{"formula": "Cu2CaGeTe4", "sg": "I-42m", "xc": "LDA", "volume [Å³ per atom]": 29.1}
{"formula": "Ba₄MgIn", "sg": "P4/mmm, #123", "xc": "SCAN+rVV10", "volume [Å³ per atom]": 47.5}
{"formula": "SrFe(PO₄)₂", "sg": "P1̄, #2", "xc": "r²SCAN+U", "volume [Å³ per atom]": 13.0}
{"formula": "Pd₆GaSn₂", "sg": "P6̄2m, #189", "xc": "r2SCAN", "volume [Å³ per atom]": 16.3}
{"formula": "Li₂MoOF₅", "sg": "Cm, #8", "xc": "HSE06", "volume [Å³ per atom]": 10.8}
{"formula": "tetragonal Ta₅Si₃", "xc": "r2SCAN", "volume [Å³ per atom]": 15.8, "expt.": "volume 15.76 Å³/atom (diffraction)"}
{"formula": "Ba₅Sr₃Ir₂", "sg": "Ibam, #72", "xc": "r2SCAN", "volume [Å³ per atom]": 49.7}
{"formula": "PtZn₂Al", "sg": "P6₃/mmc, #194", "xc": "r2SCAN", "volume [Å³ per atom]": 15.4}
{"formula": "KIrS2", "sg": "P-3m1", "xc": "MACE-MPA-0+D3(BJ) (machine-learned potential)", "volume [Å³ per atom]": 20.1}
{"formula": "Ta₂Fe₃Pt", "sg": "P6₃/mmc, #194", "xc": "r2SCAN", "volume [Å³ per atom]": 14.3}
{"formula": "Zr4Sb3", "sg": "I-43d", "xc": "r2SCAN", "volume [Å³ per atom]": 23.0}
{"formula": "Ti₂Fe₃Sn", "sg": "P3̄m1, #164", "xc": "r2SCAN", "volume [Å³ per atom]": 14.5}
{"formula": "HfTi₄N", "sg": "C2/c, #15", "case": "(010) plane strained biaxially by +1.2%", "xc": "r2SCAN", "volume [Å³ per atom]": 16.0}
{"formula": "Sr2CoB2O6", "sg": "C2/m", "xc": "PBEsol", "volume [Å³ per atom]": 11.2}
{"formula": "BaCuPd₂F₈", "sg": "P1̄, #2", "xc": "r²SCAN+U", "volume [Å³ per atom]": 14.9}
{"formula": "NaAsS₂", "sg": "R3̄, #148", "xc": "HSE06", "volume [Å³ per atom]": 25.4, "expt.": "NaAsS2 (P21/c): volume 23.00 Å³/atom (diffraction)"}
{"formula": "Cu₃PdO₆", "sg": "P2/m, #10", "xc": "r2SCAN", "volume [Å³ per atom]": 10.1}
{"formula": "PN5S3F2", "sg": "R3m", "xc": "r²SCAN+rVV10", "volume [Å³ per atom]": 15.5}
{"formula": "CoRh₂Ir₉", "sg": "P4/mmm, #123", "xc": "r2SCAN", "volume [Å³ per atom]": 13.9}
{"formula": "Na₂YBiO₄", "sg": "P2/m, #10", "case": "at 2.5 GPa", "xc": "OFR2", "volume [Å³ per atom]": 13.8}
{"formula": "Rh₇In", "sg": "Fm3̄m, #225", "xc": "r²SCAN+SOC", "volume [Å³ per atom]": 14.3}
{"formula": "SnSi₅", "sg": "I4̄m2, #119", "case": "at 4.5 GPa", "xc": "PET-OMAD-S (machine-learned potential)", "volume [Å³ per atom]": 21.0}
{"formula": "Sc₂NbFe₉", "sg": "R3̄m, #166", "xc": "r2SCAN", "volume [Å³ per atom]": 13.8}
{"formula": "RhC₆N₆H₃", "sg": "P3̄1m, #162", "case": "(0001) plane strained biaxially by -1.2%", "xc": "PET-OMat-S (machine-learned potential)", "volume [Å³ per atom]": 13.8}
{"formula": "Ba₂ScAlTe₅", "sg": "Cmc2₁, #36", "xc": "r²SCAN+rVV10", "volume [Å³ per atom]": 34.3}
{"formula": "YCu₄", "sg": "I4/mmm, #139", "xc": "r2SCAN", "volume [Å³ per atom]": 15.2}
{"formula": "CuAgSb", "sg": "P4/nmm", "xc": "PET-OMat-S (machine-learned potential)", "volume [Å³ per atom]": 18.8}
{"formula": "ZrBiSe", "sg": "Immm, #71", "xc": "r²SCAN+SOC", "volume [Å³ per atom]": 25.0}
{"formula": "Y₄AlSn₃", "sg": "Pmm2, #25", "xc": "r2SCAN", "volume [Å³ per atom]": 27.0}
{"formula": "Mg3HfRh4", "sg": "P4/mmm", "xc": "r2SCAN", "volume [Å³ per atom]": 15.3}
{"formula": "TiN", "sg": "P6̄m2, #187", "xc": "r²SCAN+rVV10", "volume [Å³ per atom]": 9.7, "expt.": "TiN (Fm-3m): volume 9.49 Å³/atom (diffraction)"}
{"formula": "RbCN", "sg": "Pmmn", "xc": "PBEsol", "volume [Å³ per atom]": 25.6}